First-principles data

formula	space group	case	functional	remark	theoretical band gap [eV]	measured
AsTeI	#156	-	HSE06 hybrid DFT	-	1.4	-
Mg2RhH7	R-3m	-	r2SCAN meta-GGA	-	3.7	-
Li4NH	#156	-	HSE06 hybrid DFT	-	0.5	-
La2Co2Ni2P3	I-4m2	-	r2SCAN meta-GGA	-	0.0	-
ZnO2H2	#31	-	r2SCAN+rVV10	-	2.7	-
ScAgSeS	#160	-	HSE06 hybrid DFT	-	2.0	-
UO2Br2	#65	-	HSE06 hybrid DFT	-	3.0	-
AlSc2N3	#139	+3% uniaxial strain along [001]	PBE0	-	2.1	-
AlBP2	P3m1	-	DFT-LDA	-	0.3	-
Bi2SmO4Cl	#123	-	HSE06 hybrid DFT	4f levels left out	2.3	-
MnFeBeB	Pmn21	-	r2SCAN meta-GGA	-	0.0	-
β-MoO3	-	-	r2SCAN meta-GGA	-	2.1	MoO3 (Pnma): optical gap = 3.1 eV (commercial sample, approximate, optical absorption edge)
B2NAs	#115	+1.5% uniaxial strain along [110]	DFT (PBEsol)	-	0.0	-
NbSiC2	R3m	+1.5% uniaxial strain along [1-100], other dimensions held	DFT (PBEsol)	-	0.0	-
MgBe4S5	P21	-	HSE06 hybrid DFT	-	4.9	-
ordered GaP0.5As0.5	#160	(11-20) surface plane, 5.8 Å film	r2SCAN meta-GGA	-	0.4	bulk GaP0.5As0.5 (alloy, F-43m): band gap = 2.0 eV (300 K)
zinc-blende SiGe	F-43m	-	B3LYP	-	1.8	Si0.5Ge0.5 (alloy, amorphous): optical gap = 1.45 eV (film, hydrogenated a-Si,Ge:H, about 50 at.% Ge, glow discharge, Tauc plot)
rock-salt SnS	-	-	r2SCAN meta-GGA	-	0.0	SnS (orthorhombic, Pnma): band gap = 1.11 eV (single crystal, 77 K, indirect, optical absorption)
MgBa2H6	#164	-	HSE06 hybrid DFT	-	3.9	-
CsCN	Pmmn	-	HSE06 hybrid DFT	-	6.5	-
PbBrCl3	#11	-	HSE06 hybrid DFT	-	2.9	-
AlBAs2	#115	+2% biaxial strain in the (001) plane, other dimensions held	PBEsol+SOC	-	0.5	-
PbMgSSe	#160	-	GW (G₀W₀@PBE)	-	1.3	-
Ga4As2Se3	#44	-	HSE06 hybrid DFT	-	1.4	-